Calculated properties

[r²SCAN] alpha-indium iodate: ω_max = 850 1/cm, frequency of the uppermost LO branch as q → 0 = 850 1/cm, average phonon wavenumber = 342 1/cm, Debye temperature from the mean phonon frequency = 656 K, widest gap in the phonon density of states = 207 1/cm, zero-point vibrational energy = 63.6 meV per atom
[r²SCAN] Rb2UO2Cl4·2H2O (No. 2): ω_max = 3755 1/cm, frequency of the uppermost LO branch as q → 0 = 3755 1/cm, average phonon wavenumber = 587 1/cm, Debye temperature from the mean phonon frequency = 1126 K, widest gap in the phonon density of states = 2017 1/cm, zero-point vibrational energy = 109.2 meV per atom
[r2SCAN+U] PbVO3 (No. 99): ω_max = 978 1/cm, frequency of the uppermost LO branch as q → 0 = 968 1/cm, average phonon wavenumber = 325 1/cm, Debye temperature from the mean phonon frequency = 623 K, widest gap in the phonon density of states = 198 1/cm, zero-point vibrational energy = 60.4 meV per atom
[r²SCAN] ordered Sc0.5Al0.5N (No. 26): ω_max = 862 1/cm, frequency of the uppermost LO branch as q → 0 = 862 1/cm, average phonon wavenumber = 449 1/cm, Debye temperature from the mean phonon frequency = 861 K, widest gap in the phonon density of states = 0 1/cm, zero-point vibrational energy = 83.5 meV per atom
[r²SCAN] Cu2HgO4 (No. 88): ω_max = 692 1/cm, average phonon wavenumber = 344 1/cm, Debye temperature from the mean phonon frequency = 659 K, widest gap in the phonon density of states = 68 1/cm, zero-point vibrational energy = 63.9 meV per atom, gravimetric heat capacity at constant volume (298 K) = 0.344 J g⁻¹ K⁻¹
[r²SCAN] SrIrTeO6 (P312): ω_max = 693 1/cm, frequency of the uppermost LO branch as q → 0 = 685 1/cm, average phonon wavenumber = 366 1/cm, Debye temperature from the mean phonon frequency = 702 K, widest gap in the phonon density of states = 101 1/cm, zero-point vibrational energy = 68.0 meV per atom
[r²SCAN] ordered Cd0.8Zn0.2O (No. 79) (remark: may be too low, without LO-TO splitting): ω_max = 490 1/cm
[r2SCAN+rVV10] NiPtS4 (No. 10) (remark: may be too low, without LO-TO splitting): ω_max = 374 1/cm
[r²SCAN] Ag2MgCr2O8 (No. 38): ω_max = 987 1/cm, frequency of the uppermost LO branch as q → 0 = 985 1/cm, average phonon wavenumber = 361 1/cm, Debye temperature from the mean phonon frequency = 692 K, widest gap in the phonon density of states = 226 1/cm, zero-point vibrational energy = 67.1 meV per atom
[r²SCAN] Sr3In(BO3)3 (No. 148): ω_max = 1359 1/cm, frequency of the uppermost LO branch as q → 0 = 1356 1/cm, average phonon wavenumber = 468 1/cm, Debye temperature from the mean phonon frequency = 898 K, widest gap in the phonon density of states = 248 1/cm, zero-point vibrational energy = 87.0 meV per atom
[r2SCAN+rVV10] Ce(SO4)2·4H2O (No. 70): ω_max = 3473 1/cm, average phonon wavenumber = 878 1/cm, Debye temperature from the mean phonon frequency = 1684 K, widest gap in the phonon density of states = 1589 1/cm, zero-point vibrational energy = 163.3 meV per atom, gravimetric heat capacity at constant volume (298 K) = 0.771 J g⁻¹ K⁻¹
[r²SCAN] kappa-Ga2O3 (Pna21): ω_max = 778 1/cm, frequency of the uppermost LO branch as q → 0 = 778 1/cm, average phonon wavenumber = 387 1/cm, Debye temperature from the mean phonon frequency = 743 K, widest gap in the phonon density of states = 0 1/cm, zero-point vibrational energy = 72.0 meV per atom [measured: Ga2O3 (C2/m): Debye temperature = 562 K (single crystal, from elastic constants measured by resonant ultrasound spectroscopy)]